First-principles data

1. Zn$_{2}$Pt$_{3}$O$_{8}$ (R$\bar{3}$m, No. 166): r²SCAN calculated band gap 0.78 eV
2. Rb$_{2}$Pb$_{2}$O$_{3}$ (R32, No. 155): HSE06 with spin-orbit coupling excess of the least direct gap over the band gap by HSE06 with spin-orbit coupling 0.02 eV, narrowing of HSE06's band gap by spin-orbit coupling 0.48 eV
3. CoNiBe4 (P4/mmm): r²SCAN shear modulus 132 GPa, Young's modulus 317 GPa
4. Pb$_{2}$ZrSnO$_{6}$ (Amm2, No. 38), external pressure of 6 GPa: r²SCAN calculated smallest direct gap 3.260 eV
5. K$_{2}$MgH$_{4}$ (I4/mmm, No. 139): r²SCAN volume 15.5 Å³/atom; vs observed: volume = 15.82 Å³/atom (diffraction)
6. Mn$_{2}$Fe$_{3}$Pd$_{7}$ (Fmmm, No. 69): PET-OMat-S (machine-learned potential) (remark: not the ground state) energy of formation -0.11 eV/atom
7. VTcCl$_{6}$ (C2, No. 5): HSE06+D3 calculated band gap 1.62 eV
8. SrAg2 (Imma): r²SCAN density 6.58 g/cm³, cohesive energy 2.80 eV/atom, states at Fermi level 0.345 per eV per atom
9. Tl$_{3}$MoCl$_{5}$ (C2, No. 5): r²SCAN+U+rVV10 net moment 0.00 μB/atom
10. potassium chlorosulfate (KSO$_{3}$Cl) (P2$_{1}$/m, No. 11): r²SCAN+rVV10 density 2.31 g/cm³, energy above competing phases 25 meV/atom, cohesive energy 3.95 eV/atom
11. SbAuPdSn (P3m1, No. 156): r²SCAN lowest optical phonon at the zone centre (negative if imaginary) 61.95 cm⁻¹
12. InAlO$_{3}$ (Cm, No. 8): SevenNet-l3i5 (machine-learned potential) shear modulus (Hill average) 35.13 GPa, Young's modulus (Hill average) 98.14 GPa, Poisson's ratio (Hill average) 0.397, longitudinal speed of sound in a polycrystal 6.202 km/s, transverse speed of sound in a polycrystal 2.567 km/s, elastic Debye temperature 379.6 K
13. LiPbBiF$_{8}$ (I$\bar{4}$, No. 82): r²SCAN, static, by perturbation theory largest static d for like polarisations 5.07 pm/V, powder-averaged static d 3.71 pm/V
14. MgGa$_{2}$As$_{2}$S$_{4}$ (P$\bar{3}$m1, No. 164), temperature: 300: Boltzmann equation in r²SCAN+rVV10 mean lattice thermal conductivity at 300 K by the Boltzmann equation in r2SCAN 18.64 W/(m K), lattice thermal conductivity in its worst direction at 300 K by the Boltzmann equation in r2SCAN 0.76 W/(m K), ratio of the lattice thermal conductivity in r2SCAN with dispersion forces at 300 K in the best direction to that in the worst 36.1, mean width of the phonons, as a share of their frequency, in r2SCAN with dispersion forces at 300 K 0.9 %, share of the lattice thermal conductivity that is tunnelling between modes at 300 K by the Boltzmann equation in r2SCAN 1 %
15. Sr$_{3}$Co$_{2}$O$_{5}$Cl$_{2}$ (Ccce, No. 68): r²SCAN+U density 4.76 g/cm³
16. calcium metavanadate (CaV$_{2}$O$_{6}$) (C2/m, No. 12): r²SCAN+rVV10 density 3.64 g/cm³, energy above competing phases -12 meV/atom, cohesive energy 6.09 eV/atom